Computed values

r2SCAN with HSE06 band edges run on CaZr(SO4)3 [R3c, No. 161], substitutional Al impurity at the Zr site (Al(Zr)), optimal growth conditions for forming the defect finished: formation energy with Fermi level at valence band top (charge 0) = 1.79 eV, formation energy with Fermi level at valence band top (charge -1) = 3.86 eV
GW (G0W0 from r2SCAN) run on Mg2SnSiN4 [I-42m, No. 121] finished: theoretical band gap = 3.0 eV
HSE06 hybrid DFT run on KLi2SeCl [I4mm, No. 107] finished: theoretical smallest direct gap = 3.848 eV
r2SCAN meta-GGA run on Cu2AuSi [Pmmm, No. 47] finished: absorption of a small sphere in water (400 to 700 nm) = 17 μm²/μm³, absorption of a small sphere in water (700 to 1350 nm) = 2.7 μm²/μm³
r2SCAN meta-GGA run on Ag2PbO2 [C2/c, No. 15] finished: mean longitudinal polar phonon = 38 meV
r2SCAN-L run on CsCl-type UAs finished: volume = 22 Å³/atom; vs experiment: UAs (Fm-3m): volume = 23.96 Å³/atom (diffraction)
r2SCAN meta-GGA run on MgZn2MoN4 [I-42m, No. 121] finished: largest shear thickness coupling k2 = 1.5 %, largest clamped film e31f = 0.57 C/m², largest harvesting figure = 2.4 GPa
r2SCAN meta-GGA run on ullmannite-type IrSbSe [P2_13, No. 198] finished: mean Bader charge (Ir) = -0.38 e, mean Bader charge (Sb) = 0.78 e, mean Bader charge (Se) = -0.40 e